A15 V3Si (Pm-3n): theory against experiment

### Plasma energy
| source | value | notes |
|---|---|---|
| DFT-r2SCAN | 3.37 eV | calculated |
| lab | 3.4 eV | Drude fit to optical constants |

### Density
| source | value | notes |
|---|---|---|
| r2SCAN+rVV10 | 5.91 g/cm³ | calculated |
| DFT-PBE | 5.778 g/cm³ | calculated |
| DFT-r2SCAN | 5.87 g/cm³ | calculated |
| DFT-PBEsol | 5.971 g/cm³ | calculated |
| lab | 5.67 g/cm³ | A15, fast-neutron irradiated, hydrostatic weighing |
| lab | 5.706 g/cm³ | X-ray |
| lab | 5.74 g/cm³ | specific gravity |

### Poisson's ratio
| source | value | notes |
|---|---|---|
| B3LYP | 0.389 | calculated |
| revPBE | 0.376 | calculated |
| DFT-PBEsol | 0.407 | calculated |
| PET-OMat-S (machine-learned potential) | 0.321 | calculated |
| r2SCAN+D3 | 0.314 | calculated |
| DFT-PBE | 0.382 | calculated |
| vdW-DF-cx | 0.393 | calculated |
| BEEF-vdW | 0.374 | calculated |
| rVV10 | 0.367 | calculated |
| DFT-HSE06 | 0.355 | calculated |
| BLYP | 0.414 | calculated |
| r2SCAN+rVV10 | 0.315 | calculated |
| DFT-r2SCAN | 0.404 | calculated |
| DFT (LDA) | 0.408 | calculated |
| lab | 0.298 | - |